* Ge<sub>2</sub>OF<sub>2</sub> [P4<sub>2</sub>/nmc]: SevenNet-l3i5 (machine-learned potential) (remark: doubtful: it relaxed to a cell whose proportions differ from the given one's by over 8%) C44 4.38 GPa, isotropic Poisson ratio (VRH) 0.274, polycrystalline longitudinal sound velocity 2.848 km/s, isotropic aggregate V<sub>S</sub> 1.590 km/s, Debye characteristic temperature from elastic data 201.6 K
* SrNiSn<sub>3</sub> [Pmn2<sub>1</sub>]: r²SCAN interband contribution to ε<sub>2</sub> at 0.5 eV 53, interband contribution to ε<sub>2</sub> at 0.75 eV 43, interband contribution to ε<sub>2</sub> at 1 eV 43, interband contribution to ε<sub>2</sub> at 1.25 eV 45, interband contribution to ε<sub>2</sub> at 1.5 eV 33, interband contribution to ε<sub>2</sub> at 2 eV 28
* Sr<sub>2</sub>Ta<sub>2</sub>O<sub>7</sub> [Cmcm], [100], [001] shear strain component = +3.38%: evGW0@r2SCAN calculated min. direct gap 4.994 eV [measured: unstrained Sr2Ta2O7 (Cmcm): band gap = 4.6 eV]
* Rb<sub>2</sub>SnH<sub>6</sub> [Fm-3m]: MGGAC hole effective mass (harmonic mean over directions) 1.188 m₀